What is the first ionization potential of carbon (C)? It is 11.26 eV.

Tables give the first ionization potential of europium (Eu) as 5.67 eV.